Computed values

Calculations on hafnium(IV) nitride [Pnma, No. 62] with the learned potential PET-MAD, at its own relaxed structure and not DFT's yield an equilibrium volume predicted by a machine-learned interatomic potential of 13.63 A^3/atom, a MLFF-predicted E_form after MLFF relaxation of -1.682 eV per atom and a MLIP energy above competing phases (MLIP-relaxed structures) of 216 meV atom⁻¹. When Hf3N4 (I-43d) is measured, the volume is 10.75 Å³/atom (diffraction).